Simulation summary

CrRu2Ga (space group Fm-3m)
functional: AM05
volume: 12.9 Å³ per atom

Ta2Si (space group I4/mcm), uniaxial strain ∥ [100]: +1.6%
functional: DFT (PBEsol)
volume: 15.9 Å³ per atom

Cu2CdGeSe2Te2 (space group C2), -2.4% biaxial strain in the (010) plane
functional: MACE-MPA-0 (machine-learned potential)
volume: 26.3 Å³ per atom

Na2SbAsSe4 (space group C2)
functional: r2SCAN+rVV10
volume: 25.7 Å³ per atom

rutile-type MnF2
functional: BLYP
volume: 13.8 Å³ per atom
measured: volume 13.10 Å³/atom (diffraction)

CaLu2Mg2Ti3O12 (space group I41/acd)
functional: r2SCAN meta-GGA
volume: 11.9 Å³ per atom

RuNi4 (space group R-3m)
functional: r2SCAN+rVV10
volume: 11.2 Å³ per atom

AgBa2ReO6 (space group Fm-3m)
functional: MACE-MPA-0+D3(BJ) (machine-learned potential)
volume: 15.3 Å³ per atom